DFT results

* wolframite-type InNbO4: revTPSS bulk modulus K 168 GPa; vs experimental value: bulk modulus 179 GPa (powder, synchrotron X-ray diffraction under pressure)
* strontium iron nitride Sr2FeN2 (P-1): r²SCAN bulk modulus K 73 GPa
* CuBr-IV: r2SCAN+rVV10 bulk modulus K 25 GPa; vs experimental value: CuBr (F-43m): bulk modulus 36.6 GPa (powder, high-pressure neutron diffraction)
* La-Ag-Ga compound La3AgGa (Cmcm): r²SCAN bulk modulus K 38 GPa
* Zn2SiSe4 (I-4): r2SCAN+rVV10 bulk modulus K 50 GPa
* Mn-Cu-Ga compound MnCu5Ga2 (P4/mmm): r²SCAN bulk modulus K 136 GPa
* calcium silver oxide CaAg2O4 (I4_1/a): r2SCAN+rVV10 bulk modulus K 117 GPa
* InGeSiP (Pmn2_1): r2SCAN+rVV10 bulk modulus K 76 GPa
* Hg4STe3 (Cm): GGA-PBEsol bulk modulus K 45 GPa
* Mg-Rh-In compound Mg8Rh2In (C2/m): r²SCAN bulk modulus K 42 GPa
* cobalt nickel boride CoNiB (P4/mbm): r²SCAN bulk modulus K 273 GPa
* Mg3Au4Sn (Im-3m): PET-OMat-S (machine-learned potential) bulk modulus K 79 GPa
* CrPd2Si3 (Pmc21): r²SCAN bulk modulus K 177 GPa
* Cu2InBSe4 (I-4): r²SCAN bulk modulus K 75 GPa
* Ca-Ni compound CaNi12 (I4/mmm): r²SCAN bulk modulus K 164 GPa
* Sc2MgPd3 (P4/mmm): r²SCAN bulk modulus K 112 GPa
* Cs2Gd6N2Te7 (C2/m): r2SCAN+rVV10 bulk modulus K 35 GPa
* La-Co-Pb compound La9Co2Pb3 (P-3m1): r²SCAN bulk modulus K 40 GPa
* LuInP2O8 (I-4m2): DFT-LDA bulk modulus K 172 GPa
* Ga3PAs2 (I-4m2): r²SCAN bulk modulus K 76 GPa
* Na2CuSi4O10 (P-1): r²SCAN bulk modulus K 58 GPa
* InAl4N2P3 (R3m): DFT-LDA bulk modulus K 106 GPa
* Fe-Ni-Cu compound FeNi4Cu2 (C2/m): r²SCAN bulk modulus K 195 GPa
* In2Se (P-3m1): GGA-PBEsol bulk modulus K 37 GPa
* MgGe3S2Se2 (R-3m): MACE-MPA-0 (machine-learned potential) bulk modulus K 66 GPa
* tantalum chromium boride TaCr2B4 (Immm): MACE-MPA-0 (machine-learned potential) bulk modulus K 289 GPa
* Ta-Ru-Co compound Ta4RuCo7 (P2/m): SevenNet-0 (machine-learned potential) bulk modulus K 213 GPa
* CoPtO4 (P21/c): r2SCAN+U bulk modulus K 196 GPa
* Zr-Cu compound Zr8Cu (I4/mmm): r²SCAN bulk modulus K 91 GPa
* Sb3O7F (Cmmm): r²SCAN bulk modulus K 212 GPa
* ordered HfCuSiAs0.5P0.5 (P4mm): PET-OMat-S (machine-learned potential) bulk modulus K 130 GPa
* K2NiF4-type Ba2RuO4 (I4/mmm): r²SCAN bulk modulus K 120 GPa